Computed values

Compound; Symmetry; Case; Functional; Remark; Result; lab value
AgHgLiSiTe4; I-4; -; SevenNet-l3i5 (machine-learned potential); -; lowest Γ-point phonon frequency excluding acoustic modes (imaginary reported as negative) 29.19 cm^-1; -
Ag2BrI; P6_3mc; freestanding sheet, 2 ML; r²SCAN+D3(BJ); -; cleavage energy E_cl 0.25 J m-2; -
BaCaCdAs2 (barium calcium cadmium arsenide); Cmc2_1; -; r²SCAN+rVV10; -; E_form -1.19 eV/atom; -
Li2ZnGeS4; I-42m; -; DFT (PBEsol); -; ε_s 7.9; -
As2B3Sb; P3m1; -; DFT (PBEsol); -; "lowest Γ-point phonon frequency excluding acoustic modes (imaginary reported as negative) 98.32 cm^-1; directionally averaged lattice thermal conductivity κ_L at room temperature 322.2 W/(m·K); lattice thermal conductivity perpendicular to the c axis at room temperature 394.3 W/(m·K); κ_L along the c axis at room temperature 178.1 W/(m·K); mean κ_lat of the monoisotopic crystal at room temperature 384.2 W/(m·K)"; -
Zr2Pd4Pt3 intermetallic; C2/m; -; r2SCAN meta-GGA; -; elastic stiffness constant C46 8.8 GPa; -
NbN(10-10) [P-6m2]/CuBSe2(110) [I-42d] stack; -; -; r²SCAN+rVV10; -; "minimum distance across the interface d_min 1.43 Å; interface dipole Δ 0.50 eV"; -
Zr2Ni3; Cmcm; -; r2SCAN meta-GGA; -; "shear modulus μ 38 GPa; tensile modulus 106 GPa"; -
Cs2NaTbCl6 (cesium sodium terbium chloride); Fm-3m; -; r²SCAN+rVV10; -; "bulk/shear modulus ratio 1.74; speed of longitudinal sound waves 3.47 km s⁻¹; transverse acoustic velocity 1.98 km s⁻¹; average acoustic velocity 2.20 km s⁻¹; Debye temperature θ_D 210 K; κ_min 0.43 W/(m·K)"; -
NiO7P2; P2_1; -; r²SCAN+U; -; "convex hull distance ΔE_hull 193 meV atom⁻¹; density 3.41 g cm⁻³"; -
Ca5AgIn4 intermetallic; P4/mmm; -; r2SCAN meta-GGA; -; "Ag 4d orbital occupancy per atom 9.9; centre of gravity of the occupied Ag 4d states with respect to the Fermi energy -4.86 eV; In 5s orbital occupancy per atom 1.6; centre of gravity of the occupied In 5s states with respect to the Fermi energy -5.28 eV; In 5p orbital occupancy per atom 2.8; centre of gravity of the occupied In 5p states with respect to the Fermi energy -1.57 eV"; -
ScMg14In intermetallic; P4/mmm; -; r2SCAN meta-GGA; -; E_form 0.00 eV/atom; -
wurtzite silicon carbide; -; Si(2p3/2) photoemission peak; HSE06 hybrid DFT; -; E_B referred to the valence-band maximum (VBM) 98.94 eV; -
AgO3Se; P-1; -; HSE06 hybrid DFT; -; calculated E_gap 1.83 eV; -
C30H22Cl2N2O4Pt; P-1; -; HSE06 hybrid DFT; -; calculated E_gap 3.25 eV; -
AgLiMgSe3SiTe; P1; -; r2SCAN meta-GGA; without LO-TO splitting; highest Γ-point phonon frequency 416 cm^-1; -
Ba2ZnBi2(010) [Ibam]/SiO2(01-11) [P3_221] stack; -; -; r²SCAN+rVV10; -; minimum distance across the interface d_min 2.39 Å; -
Y2VO5 (yttrium vanadium oxide); P2_12_12_1; -; r²SCAN+U; -; net magnetization 0.12 μB/atom; -
Y2FeAl8 intermetallic; P4/mmm; -; r2SCAN meta-GGA; -; "elastic stiffness constant C11 185 GPa; elastic stiffness constant C12 31.4 GPa; elastic stiffness constant C13 40.5 GPa; elastic stiffness constant C33 185 GPa; elastic stiffness constant C44 75.0 GPa; elastic stiffness constant C66 71.8 GPa"; -
Y5Pt2In4 intermetallic; Pbam; -; r2SCAN meta-GGA; -; density of states at the Fermi energy including spin-orbit interaction 0.52 per eV per atom; -
Pd4ZnAl3 intermetallic; R-3m; -; r2SCAN meta-GGA; -; "colour parameter L* 84; CIELAB a* 5; b* 48; C* 48"; -
tricalcium aluminate (Ca3Al2O6); I4/mmm; under an applied pressure of 6 GPa; r2SCAN meta-GGA; -; average volume per atom 11.1 Å^3/atom; Ca3Al2O6 (Pm-3m) at ambient pressure: volume = 13.43 Å³/atom (diffraction)
NbFe2Pd9; P4/mmm; -; r2SCAN meta-GGA; -; K_0 192 GPa; -
Cd2Hg2ZnSe5 (cadmium mercury zinc selenide); Cm; (001) in-plane biaxial strain of +1.5%; SG4; without LO-TO splitting; highest Γ-point phonon frequency 205 cm^-1; -
Sc4AuGaC2 (scandium gold gallium carbide); P-6m2; -; r2SCAN meta-GGA; -; net magnetization 0.03 μB/atom; -
MgSc2S3; P-3m1; -; r²SCAN with the coupling to phonons; -; Sommerfeld coefficient γ (r2SCAN, SOC-corrected where applicable) 9.72 mJ/(mol K²); -
K3V2MoO8 (potassium vanadium molybdenum oxide); P-3m1; -; r²SCAN+U shifted to the HSE06 gap; -; "n(E ⊥ c) at 589 nm 2.41; refractive index at 589 nm for light polarized along c 2.29"; -
ZrNF; P21/c; -; r2SCAN meta-GGA; -; "density 5.43 g cm⁻³; energy relative to competing phases -100 meV atom⁻¹; cohesive energy per atom 6.61 eV/atom"; -
Ac4O2S3F2; P-3m1; -; r²SCAN shifted to the HSE06 gap; -; "photon energy at which the direct absorption coefficient reaches 1 μm⁻¹ 3.97 eV; calculated excess of the optical onset over the energy gap 0.06 eV; photon energy at which the direct absorption coefficient reaches 10 μm⁻¹ 4.79 eV; coefficient of direct absorption for 589 nm light 0.00 per μm; maximum theoretical PV efficiency for a 0.5-micrometer-thick absorber (direct absorption only) 0.0 %"; -
VNiPt intermetallic; Pmmm; -; r2SCAN meta-GGA; -; "elastic stiffness constant C12 202 GPa; elastic stiffness constant C13 119 GPa; elastic stiffness constant C22 324 GPa; elastic stiffness constant C23 212 GPa; elastic stiffness constant C33 422 GPa"; -
Pt6Bi2P; C2/m; -; r2SCAN meta-GGA; -; D(E_F) 0.68 per eV per atom; -
silicon (Si); -; (Ga_Si–Se_Si) defect complex; HSE06 hybrid DFT; -; "binding energy E_b ((Ga_Si-Se_Si)• from Ga_Si′ + Se_Si••, energy released on pairing) 1.43 eV; binding energy E_b ((Ga_Si-Se_Si)× from Ga_Si′ + Se_Si•, energy released on pairing) 1.01 eV"; -